compound & space group & functional & volume per atom [Å³/atom] & measured \\
\hline
LiCuRe$_{2}$O$_{8}$ & F-43m & DFT (r2SCAN) & 13 & - \\
Lu$_{4}$Nb$_{3}$O$_{12}$(AsO$_{4}$) & P1 & DFT (r2SCAN) & 12 & - \\
delafossite LaCuO$_{2}$ & - & DFT-PBEsol & 18 & volume = 18.10 Å³/atom (diffraction) \\
KTlCr2Se4 & P2/m & DFT (r2SCAN) & 24 & - \\
Ba2PtAu & Fm-3m & DFT (r2SCAN) & 30 & - \\
Lu$_{2}$Ag$_{2}$CdSe$_{5}$ & C2/m & r2SCAN+rVV10 & 23 & - \\
NiAs-type CoAs & - & DFT-PBEsol & 13 & CoAs (Cmcm): volume = 13.43 Å³/atom (diffraction) \\
MnCrGeO$_{6}$ & P4$_{2}$nm & r2SCAN+U & 9 & - \\